Computed values

1. FeTa₂F₁₂ (No. 2): r2SCAN+U+rVV10 % change in a per 1% change in cell volume 0.43, Δb/b (%) per 1% ΔV/V 0.22, % change in c per 1% change in cell volume 0.38
2. CaLaMg₄Pt₂ (No. 38): r2SCAN (remark: metallic, and in good metals electrons carry most of the heat) bulk-to-shear modulus ratio 2.11, vl 3.98 km s⁻¹, transverse elastic wave velocity vt 2.14 km s⁻¹, mean sound velocity vm 2.39 km s⁻¹, Debye characteristic temperature 250 K, κL,min 0.57 W/mK
3. SrZn₂Al (No. 62): r2SCAN 400–700 nm absorption cross section per volume of a sphere in water in the small-particle limit 15 μm²/μm³, 700–1350 nm absorption cross section per volume of a sphere in water in the small-particle limit 6.4 μm²/μm³
4. C₃H₅KN₂O₅ (No. 58): r2SCAN+rVV10 average volume per atom 9.9 A^3/atom [observed: volume 10.72 Å³/atom (296 K, diffraction)]
5. Zr₃Ni₂AuZn₃ (No. 189): r2SCAN C11 226 GPa, C12 95.2 GPa, C13 116 GPa, C33 175 GPa, C44 72.1 GPa
6. Sc₅Au₄Ga (No. 123): r2SCAN compression modulus 109 GPa
7. Ca₂Pt₄CuP₃ (No. 115): r2SCAN imaginary dielectric function ε2 (interband only) at 0.5 eV 38, imaginary dielectric function ε2 (interband only) at 0.75 eV 19, imaginary dielectric function ε2 (interband only) at 1 eV 17, imaginary dielectric function ε2 (interband only) at 1.25 eV 20, imaginary dielectric function ε2 (interband only) at 1.5 eV 18, imaginary dielectric function ε2 (interband only) at 2 eV 14
8. GdMoO₄F (No. 14): PBEsol, at the ground state's structure estimated energy separation from the Ce³⁺ 5d state to the conduction band minimum 0.11 eV